First-principles data

Sr3AlSb3 [Cmce] was studied in r²SCAN+rVV10, where its ΔH_f equals -1.08 eV atom⁻¹.
Rh2CoAl3 [P4/mmm] was studied in PET-OMat-S (machine-learned potential), where its compression modulus equals 183 GPa.
The point defect H_i in AgGaSiS4 [I-4] was studied in r²SCAN with HSE06 band edges, where its ε(−/+) − E_v equals 2.20 eV and its E_c − ε(−/+) equals 1.36 eV.
PtAlCrO6 [P42nm] (at 600 K) was studied in r2SCAN, where its median mean free path Λ of thermal energy carriers equals 48 nm, its v_median of heat-carrying phonons equals 4.0 km s⁻¹ and its κ-weighted median phonon relaxation time equals 11 ps.
A neutral In vacancy (site 1 of 2) in In3GaTe4 [Cmmm] (32-atom cell) was studied in r²SCAN+SOC, where its electronic density of states near the Fermi level (within about 0.4 eV) equals 0.368 states/eV per atom.
Within HSE06, RbPbBr3 [R-3c] is found to have a mean atomic volume of 40.0 Å3/atom.
ordered PbGe0.5Sn0.5 [P3m1] was studied in PET-OMAD-S (machine-learned potential), where its mean atomic volume equals 34.9 Å3/atom.
Within r²SCAN+rVV10 with HSE06 band edges, the point defect N_i in ThNI (thorium nitride iodide) [P4/nmm] (in the growth that favours it most) is found to have an E_form at the VBM (q = +1) of 2.70 eV, an E_form at the VBM (q = 0) of 4.02 eV, an E_form at the VBM (q = -1) of 5.37 eV and an E_form at the VBM (q = -2) of 9.10 eV.
Within r2SCAN, TiMoSi4 [Cccm] is found to have a theoretical band gap of 0.00 eV.
Within r²SCAN with hybrid band edges, amorphous Zr0.7Al0.3O1.13N0.48 on 4H-SiC (remark: a learned potential made the glass; this method failed a lab check: barrier for electrons) is found to have a conduction-band offset ΔE_c (barrier for electrons) of -0.128 eV.
Within HSE06, Nd2CoMnO6 [P21/c] (remark: 4f levels left out) is found to have a theoretical band gap of 2.72 eV.
The (1 0 0) face of CuAl2-type Ta2Ni [I4/mcm] (12.3 Å film) was studied in PBEsol, where its electron work function equals 3.83 eV.
Within r²SCAN+U, LaCrMoO6 [P-31c] is found to have a net magnetization of 0.30 T.
Rb2Cu(H2P2O7)2·2H2O [P-1] was studied in r2SCAN, where its F_vib(50 K) equals 142 meV per atom, its F_vib(100 K) equals 139 meV per atom, its F_vib(200 K) equals 130 meV per atom, its F_vib(298 K) equals 116 meV per atom, its F_vib(600 K) equals 43 meV per atom and its F_vib(1000 K) equals -98 meV per atom.
orthorhombic mercury oxide was studied in r2SCAN, where its magnetic moment equals 0.00 Bohr magnetons per atom.
Within OFR2, CaAg2Ge2 [I4/mmm] (+2% uniaxial strain along [110]) is found to have a mean atomic volume of 20.0 Å3/atom. As measured, unstrained CaAg2Ge2 (I4/mmm) has a volume of 20.49 Å³/atom (diffraction).
BaIr2Ga2B [P4/mmm] was studied in r2SCAN, where its ε″ (interband, 3 eV) equals 12 and its ε″ (interband, 5 eV) equals 9.9.
Cu2MnSnTe2Se2 [C2] was studied in r²SCAN+rVV10, where its formation energy relative to the convex hull equals 54 meV per atom, its cohesive energy equals 3.55 eV atom⁻¹, its theoretical density equals 5.70 g/cc and its formation energy per atom including spin-orbit coupling equals -0.346 eV atom⁻¹.
Within r²SCAN with HSE06 band edges, Mo2N deposited on AlN (0001) (remark: this method failed its lab check) is found to have a Φ_Bn of 2.95 eV and a Φ_Bp of 2.65 eV.
KInGa2Cl8 [P-3m1] was studied in r²SCAN+rVV10, where its mean atomic volume equals 35.2 Å3/atom.
NaCuO2 [C2/m] was studied in r2SCAN, where its electronic dielectric constant equals 5.02, its ionic dielectric constant ε_ion equals 3.00, its real part of the refractive index equals 2.24, its birefringence δ equals 1.198, its reflectance R (hν < E_g) equals 0.147 and its α_e equals 6.22 Å³ per formula unit.
A small electron polaron in CsScMo2O8 (cesium scandium double molybdate) [P-3m1] was studied in r2SCAN, where its polaron binding energy equals 0.50 eV, its energy level below the conduction band minimum equals 1.55 eV, its lattice distortion energy equals 1.05 eV and its hopping barrier equals 0.26 eV.
Within HSE06, AgIn3As2S2 [P-4m2] (at 1.5 GPa) is found to have a lowest optical-branch frequency at the BZ center (negative for an imaginary mode) of 38.43 cm-1.
BaO6H4 [P1] was studied in HSE06, where its theoretical band gap equals 5.16 eV.
Within r²SCAN+rVV10, K2SrHgCl6 [R3] is found to have a theoretical E_g^dir (with SOC) of 3.60 eV.
ordered Sr0.25Ca0.75Zn [P4/mmm] was studied in r2SCAN, where its unscreened free-electron (Drude) plasma energy equals 5.39 eV, its minimum unscreened plasma energy over polarizations equals 5.26 eV, its lowest bulk plasmon energy equals 9.49 eV, its localized surface plasmon resonance quality factor −ε_1/ε_2 at 633 nm equals 0.22, its absorptance averaged over the solar spectrum in the opaque limit equals 30 % and its visible light transmittance of a 10 nm film equals 36 %.
Within r²SCAN+U, Rb2AuPuO6 [I4/mmm] is found to have a mean atomic volume of 16.3 Å3/atom.
Within HSE06, Na2PdF4 [P21/c] is found to have a theoretical minimum direct energy gap of 3.68 eV and a theoretical energy gap including spin-orbit interaction of 3.61 eV.
Within r²SCAN with HSE06 band edges, the point defect Mn_Ti in sillenite Bi12TiO20 is found to have a no. of unpaired electrons for defect charge +3 of 0.00, a no. of unpaired electrons for defect charge +2 of 1, a no. of unpaired electrons for defect charge +1 of 2 and a no. of unpaired electrons for defect charge -2 of 5.
AuSnF3 [P3] was studied in r²SCAN+rVV10, where its theoretical density equals 7.48 g/cc, its energy above the convex hull of competing phases equals 164 meV per atom, its cohesive energy equals 3.94 eV atom⁻¹ and its D(E_F) equals 0.06 per eV per atom.
zinc-blende ZnSe [F-43m] (+3% uniaxial strain along [001], other dimensions held) was studied in SOGGA (remark: doubtful), where its ε(0) equals 10.6. Experiment gives ZnSe (sphalerite, F-43m) a static permittivity of 9.12 (single crystal, clamped (constant strain)).
Within r²SCAN+rVV10, the (1 0 0) face of Cs4GeTe4 [P-43n] is found to have a surface energy γ of 0.22 J/m2.